Computed values

Q: What does DFT (r2SCAN) give for B2 TmZn(111) surface (terminated by half a layer of Zn, with Tm beneath)?
A: The tensile surface stress averaged over directions is 1.4 N/m.

Q: What does DFT (PBEsol) give for trigonal TaCrC in P3m1?
A: The volume is 11.6 Å³ per atom.

Q: What does DFT (r2SCAN) give for monoclinic AgCu2F8 in P21/c?
A: The electron density of states mass is 14 m_e, the effective density of conduction states at 300 K is 1.4e+21 per cm³, the distance to the next conduction band of its spin is 0.00 eV, the hole mass is 14 m_e, the hole density of states mass is 10 m_e and the effective density of valence states at 300 K is 8e+20 per cm³.

Q: What does DFT (r2SCAN) give for amorphous Sb43S57 (remark: a learned potential made the glass)?
A: The static dielectric constant is 19.806.

Task: estimate the hybrid DFT (HSE06) result for cubic Cs2NaCmF6 in Fm-3m.
Answer: calculated least direct gap 6.49 eV and calculated band gap with spin-orbit coupling 5.76 eV

Q: What does r2SCAN with HSE06 band edges give for a substitutional indium impurity at the cadmium site in cubic Na6CdCl8 in Fm-3m (in the growth regime where the defect forms most readily) (remark: further charges may be stable)?
A: The formation energy with Fermi level at valence band top (charge +1) is -3.04 eV, the formation energy with Fermi level at valence band top (charge 0) is 0.77 eV and the formation energy with Fermi level at valence band top (charge -1) is 4.55 eV.

Task: estimate the r2SCAN with spin–orbit coupling result for WSb2O6 in P-1.
Answer: undoped Seebeck coefficient (900 K) -444 μV/K

Q: What does r2SCAN+rVV10 give for Gd2BiO2(001) on a Sr4P2O(001) substrate?
A: The shortest distance across is 2.70 Å and the interface dipole is 1.78 eV.

Task: estimate the r2SCAN+rVV10 result for orthorhombic Pr(ClO3)3·2H2O in P212121.
Answer: electron mass (along a) 5.4 m_e, electron mass (along b) 8.2 m_e and electron mass (along c) 21 m_e

Q: What does r2SCAN+rVV10 give for monoclinic TlAsSe2 in Cc?
A: The volume is 28.6 Å³ per atom.
As measured, TlAsSe2 (P21/c) has a volume of 27.29 Å³/atom (293 K, diffraction).

Task: estimate the DFT (r2SCAN) result for orthorhombic CaLaGa2 in Amm2.
Answer: volume 27.3 Å³ per atom

Task: estimate the DFT (r2SCAN) result for tetragonal CoGa2 in P4/mmm.
Answer: energy of formation -0.22 eV per atom

Q: What does r2SCAN+rVV10 give for aurivilliusite (Hg2OI)?
A: The bulk modulus is 43 GPa.

Q: What does DFT (PBEsol) give for cubic MgPtCuTl in F-43m?
A: The lowest optical phonon at the zone centre (negative if imaginary) is 78.33 cm⁻¹.

Q: What does r2SCAN+rVV10 give for C3H8N2O in P21/c?
A: The mean electron mass is 1.90 electron masses.

Q: What does DFT (r2SCAN) give for monoclinic Ag2CuInF6 in P21/c?
A: The magnetisation is 0.017 T and the spin polarisation at Fermi level is -85 %.